First-principles data

Compound; Symmetry; System; Functional; Remark; Volume [Å³/atom]; lab value
rhombohedral LiInGeAs; R-3m; -; r²SCAN+rVV10; -; 22.5; -
KLiCrSe3; P21/m; -; r2SCAN; -; 23.2; -
triclinic Sr4Br3ClI4; P1; -; rVV10; -; 40.4; -
U5Mo10B24; Pmmn; -; r2SCAN; -; 10.5; volume 10.43 Å³/atom (diffraction)
MoTeS4; P2/m; +3% biaxial strain in the (100) plane; rVV10; doubtful: it relaxed to a cell whose proportions differ from the given one's by over 8%; 23.5; -
rhombohedral AgZnIn2; R-3m; -; PBEsol; -; 20.0; -
orthorhombic Bi2GeO5; Cmc2_1; -1.2% uniaxial strain along [010]; PBEsol; -; 14.3; unstrained Bi2GeO5 (Cmc21): volume 14.46 Å³/atom (diffraction)
triclinic Na2CdZn3AlGaSe8; P1; -; r2SCAN; -; 25.5; -
Sr2HfZn; Pmma; -; r2SCAN; -; 37.0; -
tetragonal Pt8Cu2ZnHg; I4/mmm; -; r2SCAN; -; 14.9; -
Y2Ag2Zn15; R-3m; -; r2SCAN; -; 15.8; -
post-perovskite CaIrO3; -; -; r2SCAN; -; 11.3; volume 11.34 Å³/atom (diffraction)
hexagonal Mo2ZnC; P-6m2; -; PET-OMAD-S (machine-learned potential); -; 12.7; -
Cu2GeTe0.733S2.267; Imm2; random mixed crystal; r²SCAN+rVV10; -; 19.9; -
orthorhombic SrCaCdAsSb; Cmc2_1; -; SevenNet-0+D3(BJ) (machine-learned potential); -; 28.3; -
orthorhombic CdHg2Zn2S5; Imm2; -; Stillinger-Weber (force field); -; 22.8; -
monoclinic InSn3Bi; P2_1/m; -; r²SCAN+rVV10; -; 28.8; -
Ba2Rh2In; Immm; -; r2SCAN; -; 26.8; -
tetragonal Co2CuIn2; I4/mmm; -2.4% uniaxial strain along [100]; PBEsol; -; 14.6; -
trigonal InGa2AlAs4; P3m1; -; HSE06; -; 24.3; -
monoclinic Na2AcYTe2S2; P2/m; -; r²SCAN+D3(BJ); -; 29.9; -
Fe6NiPt12; R-3; -; r2SCAN; -; 14.3; -
orthorhombic SiC; Imm2; at 10 GPa; GFN1-xTB (tight binding); -; 11.1; SiC (R3m) at ambient pressure: volume 10.36 Å³/atom (diffraction)
TaMoSe2Te2; P3m1; +1.6% biaxial strain in the (0001) plane; rVV10; -; 25.4; -